GaCuCr [No. 194] by DFT (r2SCAN) -> largest atomic moment 3.32 μB, magnetisation 0.00 T, size of the spin polarisation at Fermi level 0.0 %, lead of parallel spins over the best other order -157 meV per magnetic atom
TiVCo4Si2 [P4/mmm] by DFT (r2SCAN) -> largest atomic moment 1.21 μB, magnetisation 0.64 T, size of the spin polarisation at Fermi level 99 %, lead of parallel spins over the best other order 51 meV per magnetic atom
AlMn₅Te₈ [No. 156] by r2SCAN+rVV10 -> largest atomic moment 4.39 μB, magnetisation 0.00 T, size of the spin polarisation at Fermi level 0.0 %, lead of parallel spins over the best other order -146 meV per magnetic atom
MnIn2CrO7 [C2/m] by r2SCAN+U -> largest atomic moment 2.71 μB, magnetisation 0.50 T, lead of parallel spins over the best other order 13 meV per magnetic atom
MnBe₄Se₅ [No. 82] by DFT (r2SCAN) -> largest atomic moment 4.25 μB, magnetisation 0.00 T, lead of parallel spins over the best other order -3 meV per magnetic atom
Sr2FeO4 [I4/mmm] by r2SCAN+U+rVV10 (remark: the magnetic order is undecided) -> largest atomic moment 3.47 μB, magnetisation 0.51 T, size of the spin polarisation at Fermi level 100 %, lead of parallel spins over the best other order 4 meV per magnetic atom [measured: ordered moment = 2.65 μB (for Fe, 1.8 K, neutron powder diffraction)]
Li₂MnO₆ [No. 148] by r2SCAN+U -> largest atomic moment 2.56 μB, magnetisation 0.00 T, lead of parallel spins over the best other order -27 meV per magnetic atom
RuMnAs [No. 189] by DFT (r2SCAN) -> largest atomic moment 3.90 μB, size of the spin polarisation at Fermi level 50 %, lead of parallel spins over the best other order 37 meV per magnetic atom
PdMnKBr₅ [No. 11] by r2SCAN+U+rVV10 -> largest atomic moment 4.52 μB, magnetisation 0.00 T, lead of parallel spins over the best other order -11 meV per magnetic atom
A-site-ordered perovskite Al₄Mn₃YO₁₂ by DFT (r2SCAN) -> largest atomic moment 3.28 μB, magnetisation 0.00 T, lead of parallel spins over the best other order -18 meV per magnetic atom
BiEu₂NaO₆ [No. 146] by r2SCAN+rVV10 -> largest atomic moment 5.99 μB, magnetisation 0.96 T, lead of parallel spins over the best other order 3 meV per magnetic atom
tetragonal perovskite TcSrO₃ by DFT (r2SCAN) -> largest atomic moment 1.49 μB, magnetisation 0.00 T, lead of parallel spins over the best other order -369 meV per magnetic atom [measured: TcSrO3 (orthorhombic perovskite, Pnma): ordered moment = 2.13 μB (for Tc, 4 K)]
Fe₃BaO₆ [No. 12] by DFT (r2SCAN) (remark: the magnetic order is undecided) -> largest atomic moment 3.81 μB, magnetisation 0.32 T, lead of parallel spins over the best other order -58 meV per magnetic atom
Ti₂SrOF₅ [No. 107] by DFT (r2SCAN) -> largest atomic moment 0.88 μB, magnetisation 0.00 T, size of the spin polarisation at Fermi level 0.0 %, lead of parallel spins over the best other order -36.4 meV per magnetic atom
Fe₂Ca₃O₅I₂ [No. 139] by DFT (r2SCAN) -> largest atomic moment 3.59 μB, magnetisation 0.00 T, lead of parallel spins over the best other order -369 meV per magnetic atom
huntite-type TbFe₃B₄O₁₂ by r2SCAN+U (remark: 4f moments left out) -> largest atomic moment 4.04 μB, magnetisation 0.00 T, lead of parallel spins over the best other order -23 meV per magnetic atom